First-principles data

DFT-HSE06 gives Ti4Ag in I4/mmm, #139 a calculated band gap of 0.00 eV.
DFT-r2SCAN predicts that CaLaSi in Pnma, #62 has a quadrupole coupling size (La) of 43.4 MHz, a highest NQR line (La) of 9.12 MHz, a field gradient Vzz (Si) of -0.77 ×10²¹ V/m² and a field gradient's asymmetry (Si) of 0.52.
DFT-r2SCAN predicts that Y3In5 in Cmcm has a unscreened plasma energy of free electrons of 3.24 eV, a least unscreened plasma energy over polarisations of 2.79 eV, a lowest plasmon of 12.44 eV, a plasmonic quality −ε1/ε2 at 633 nm of 0.12, a sunlight absorbed by an opaque piece of 41 % and a daylight through a 10 nm film of 25 %.
DFT-r2SCAN gives Y4ScRh5 in P4/mmm, #123 a mean Bader basin volume (Y) of 14.4 Å³, a mean Bader basin volume (Sc) of 10.6 Å³ and a mean Bader basin volume (Rh) of 24.9 Å³.
r2SCAN+rVV10 predicts that Rb5AmO4 in Pmmn, #59 has a calculated band gap of 0.45 eV.
r2SCAN+rVV10 gives C14H12CuN2O8S2 in P-1, #2 a magnetisation of 0.031 T.
r2SCAN+rVV10 predicts that Ni3Se8 in R-3 has a shear modulus of 43 GPa and a Young's modulus of 107 GPa.
DFT-r2SCAN gives WPO4 in Amm2 a density of 4.962 g/cm³, a mean distance to the nearest neighbour of 1.712 Å, a lattice constant b of 5.352 Å, a lattice constant c of 5.371 Å and a mean distance from the P site to its 6 nearest neighbours of 2.777 Å.
r2SCAN+rVV10 gives amorphous Al54Ca30Si16 oxynitride with 38% N (remark: a learned potential made the glass; this method failed its lab check; its conductivities tend to be low) a Allen-Feldman thermal conductivity at 300 K of 1.08 W/(m K) and a thermal diffusivity at 300 K of 0.496 mm²/s.
r2SCAN+U gives ZnCoP2O7 in P-1, #2 an elastic constant (C45) of -1.4 GPa, an elastic constant (C46) of 5.3 GPa and an elastic constant (C56) of -1.1 GPa.
DFT-r2SCAN predicts that CaPdPtAu4 in I-4m2, #119 has a volume of 18.5 Å³/atom.
r2SCAN with spin–orbit coupling predicts that Ba3SiO in Pnma (remark: The undoped crystal's own electrons and holes change the coefficient by 10 μV/K or more up to 10¹⁹ per cm³ at 600 K and up to 10²⁰ at 900 K, and the second set's often at heavier doping and lower temperature too. Those values, of which some even have their sign reversed, hang on the gap, and on giving electrons and holes the same relaxation time. r2SCAN usually makes a gap too narrow. HSE06 gives these bands a gap of 0.60 eV) has a undoped Seebeck coefficient with scattering by density of states (300 K) of -646 μV/K, a undoped Seebeck coefficient with scattering by density of states (600 K) of -314 μV/K and a undoped Seebeck coefficient with scattering by density of states (900 K) of -204 μV/K.
DFT-HSE06 predicts that In substituting for Sn in CdSnO3 in P21/m (1 in 6) has a calculated widest gap near the Fermi level of 1.798 eV, a calculated gap between filled and empty levels of 0.451 eV, a net spin moment of the cell of 1 μB and a largest spin moment on one atom of 0.280 μB. As measured, undoped CdSnO3 (Pnma) has a band gap of 3.0 eV (powder).
DFT-r2SCAN predicts that MgZrZn in P4/nmm, #129 (+1.5% shear strain between [100] and [001]) has a mean distance to the nearest neighbour of 2.844 Å, a shortest distance from Mg to its first shell of neighbours of 2.797 Å and a longest distance from Mg to its first shell of neighbours of 3.195 Å.
SevenNet-0 (machine-learned potential) gives Al7As4Sb3 in R3m (on the lattice of Al7P4Sb3) a lowest optical phonon at the zone centre (negative if imaginary) of 23.14 cm⁻¹.
r2SCAN+rVV10 predicts that the (112) surface of Lu2Ni2Al in Immm, #71 (no spin) has a work function of 3.85 eV.
vdW-DF predicts that PtNiAl2 in I-4m2, #119 has a formation energy of -0.76 eV/atom.
r2SCAN+rVV10 gives Tl3HBr4 in Pmn21, #31 a volume of 30.5 Å³/atom.
derived from r2SCAN and from the RPA on formation and cohesion (on r2SCAN's orbitals) predicts that Y2Ir2Ge in C2/c, #15 has an excess of the RPA's formation energy over the functional's of 0.01 eV per atom.
DFT-PBEsol predicts that LaAg3Zn2 in P6/mmm has a lowest optical phonon at the zone centre (negative if imaginary) of 40.21 cm⁻¹, a resistivity from phonons at 300 K (in the basal plane) of 38.76 μΩ cm, a resistivity from phonons at 300 K (along c) of 17.51 μΩ cm, an electron-phonon coupling constant λ of 0.461 and an electrons' mean free path at 300 K of 4.860 nm.
r2SCAN shifted to the HSE06 gap with spin–orbit coupling predicts that Li2SrPbCl6 in R3 has an onset of direct absorption at 1 per μm of 4.36 eV, a calculated onset above band gap of 0.00 eV, an onset of direct absorption at 10 per μm of 4.53 eV, a direct absorption at 589 nm of 0.00 per μm and an efficiency of an ideal solar cell 0.5 μm thick by direct absorption of 0.0 %.
HSE06 with spin–orbit coupling gives In0.5625Al0.25Ga0.1875As/GaAs1−xSbx (x = 0.9375) grown on InP(110) an electron barrier from the first layer into the second of 0.421 eV, a hole barrier from the first layer into the second of -0.978 eV, a calculated first layer's gap of 0.985 eV and a calculated second layer's gap of 0.428 eV.
DFT-r2SCAN gives LaAuSi in Immm a states at Fermi level with spin-orbit coupling of 0.27 per eV per atom.
DFT-r2SCAN gives Ba2MgPd4Ga3 in P-4m2 an interband ε2 (3 eV) of 6.8 and an interband ε2 (5 eV) of 4.8.